Phosphorus has a first ionization energy of 10.49 eV.

For sulfur, the first ionization energy is 10.36 eV.

Chlorine has a first ionization energy of 12.97 eV.

The first ionization energy of the argon atom is 15.76 eV.